Simulation summary

Ti3Se4 in P63/m | PBEsol+DMFT at 600 K with a fixed double counting | magnetic ions' share of the states at the poorer edge of the gap by DMFT, taken as 0 if there is no gap or a wide band sets it: 0.0 % | electronic heat capacity coefficient by DMFT: 8.4 mJ/(mol K²)
diamond cubic Si in Fd-3m, at 2 GPa | DFT (PBE) | mean Grüneisen parameter at 300 K: 0.399 | heat capacity at constant pressure at 300 K: 19.89 J/(mol K) | entropy at 298.15 K: 19.32 J/(mol K); vs observed: Si (Fd-3m) at ambient pressure: Grüneisen parameter 0.45 (298 K), heat capacity 20 J/(mol K) (300 K), standard entropy 18.83 J/(mol K) (298.15 K)
bcc Mo | DFT (PBEsol) | mean linear thermal expansion coefficient at 300 K: 4.877 10⁻⁶/K | mean Grüneisen parameter at 300 K: 1.609 | heat capacity at constant pressure at 300 K: 23.77 J/(mol K) | entropy at 298.15 K: 28.64 J/(mol K); vs observed: linear thermal expansion coefficient 5.1 10⁻⁶/K (bcc, 293 K), Grüneisen parameter 1.52, heat capacity 24.1 J/(mol K) (bcc, 293 K), standard entropy 6.83 cal/(mol K) (298 K, low-temperature calorimetry)
cubic Al in Fm-3m | PET-OMAD-S (machine-learned potential) | mean linear thermal expansion coefficient at 300 K: 17.59 10⁻⁶/K | mean Grüneisen parameter at 300 K: 1.842 | heat capacity at constant pressure at 300 K: 23.43 J/(mol K) | entropy at 298.15 K: 26.48 J/(mol K); vs observed: linear thermal expansion coefficient 23.1 10⁻⁶/K (293 K), Grüneisen parameter 2.1 (close-packed), heat capacity 24 J/(mol K) (298 K, pure), standard entropy 6.769 cal/(mol K) (298.1 K, low-temperature calorimetry)
tetragonal tantalum tin hydride (Ta<sub>3</sub>SnH<sub>2</sub>) in P4<sub>2</sub>/mmc, element: H | PBEsol, harmonic, at constant volume | harmonic heat capacity at 298 K by PBEsol: 100.2 J/(mol K)
tetragonal BaGeWN<sub>4</sub> in I-4 | PET-MAD, harmonic (on a structure that the potential relaxed and DFT didn't) | ratio of the lowest phonon gap's upper edge to its lower (1 if there is no gap) by a learned potential: 1.05 | zero-point energy by a learned potential: 71.4 meV per atom | vibrational entropy at 298 K by a learned potential: 163.1 J/(mol K) | harmonic heat capacity at 298 K by a learned potential: 128.8 J/(mol K)
Pb3Ta4O13 in R3m, element: Pb | PBEsol, harmonic, at constant volume | harmonic heat capacity at 298 K by PBEsol: 398 J/(mol K)
tetragonal sodium lutetium fluoride (NaLuF<sub>4</sub>) in I4<sub>1</sub>/amd | PBEsol, harmonic | ratio of the lowest phonon gap's upper edge to its lower (1 if there is no gap) by PBEsol: 1 | zero-point energy by PBEsol: 45.2 meV per atom | vibrational entropy at 298 K by PBEsol: 153.6 J/(mol K) | harmonic heat capacity at 298 K by PBEsol: 131.4 J/(mol K)
L12 Pt3In in Pm-3m | PET-OMAD-S (machine-learned potential) | lowest optical phonon at the zone centre (negative if imaginary): 107.8 cm⁻¹ | mean linear thermal expansion coefficient at 300 K: 10.88 10⁻⁶/K | mean Grüneisen parameter at 300 K: 2.615 | heat capacity at constant pressure at 300 K: 99.40 J/(mol K) | entropy at 298.15 K: 165.08 J/(mol K)
orthorhombic sodium gold antimonide (Na<sub>2</sub>AuSb) in Cmcm, element: Na | PET-OMAD, harmonic (on a structure that the potential relaxed and DFT didn't) | ratio of the lowest phonon gap's upper edge to its lower (1 if there is no gap) by a learned potential: 1 | zero-point energy by a learned potential: 20.4 meV per atom | vibrational entropy at 298 K by a learned potential: 178.4 J/(mol K) | harmonic heat capacity at 298 K by a learned potential: 97.2 J/(mol K) | mean frequency of Na's vibrations by a learned potential: 133 cm⁻¹ | root-mean-square displacement of Na along one axis at 298 K by a learned potential: 0.164 Å
tetragonal BaNiGeN in P4/nmm, element: N | a learned potential, harmonic, at constant volume, on a structure that the potential relaxed and DFT didn't | harmonic heat capacity at 298 K by a learned potential: 89.6 J/(mol K)
orthorhombic TiAl<sub>3</sub> intermetallic in Cmmm | PET-OMAD-S (machine-learned potential) | lowest optical phonon at the zone centre (negative if imaginary): 137.2 cm⁻¹ | mean linear thermal expansion coefficient at 300 K: 9.601 10⁻⁶/K | mean Grüneisen parameter at 300 K: 1.232 | heat capacity at constant pressure at 300 K: 89.48 J/(mol K) | entropy at 298.15 K: 94.20 J/(mol K); vs observed: TiAl3 (I4/mmm): linear thermal expansion coefficient 14 10⁻⁶/K; TiAl3 (γ, I4/mmm): standard entropy 94.6 J/(mol K) (298 K); TiAl3 (I4/mmm): heat capacity 98.38 J/(mol K) (298 K)
wurtzite CuI in P6<sub>3</sub>mc | PET-OMAD-S (machine-learned potential) | entropy at 298.15 K: 89.52 J/(mol K); vs observed: CuI (F-43m): standard entropy 96.7 J/(mol K) (298 K)
rhombohedral BaSr<sub>2</sub>Al<sub>3</sub>Si<sub>3</sub>H<sub>3</sub> in R3 | PET-OMAD-S (machine-learned potential) | mean linear thermal expansion coefficient at 300 K: 14.89 10⁻⁶/K | mean Grüneisen parameter at 300 K: 1.313 | heat capacity at constant pressure at 300 K: 224.5 J/(mol K) | entropy at 298.15 K: 277.9 J/(mol K)
cubic lithium thallium germanide (LiTlGe) in F-43m | PET-OMAD-S (machine-learned potential) | lowest optical phonon at the zone centre (negative if imaginary): 146.5 cm⁻¹ | mean linear thermal expansion coefficient at 300 K: 23.30 10⁻⁶/K | mean Grüneisen parameter at 300 K: 1.635 | heat capacity at constant pressure at 300 K: 73.56 J/(mol K) | entropy at 298.15 K: 118.80 J/(mol K)
AuCu3-type YSn<sub>3</sub> | DFT (PBEsol) | lowest optical phonon at the zone centre (negative if imaginary): 76.70 cm⁻¹ | mean linear thermal expansion coefficient at 300 K: 18.72 10⁻⁶/K | mean Grüneisen parameter at 300 K: 2.225 | heat capacity at constant pressure at 300 K: 103.28 J/(mol K) | entropy at 298.15 K: 192.68 J/(mol K)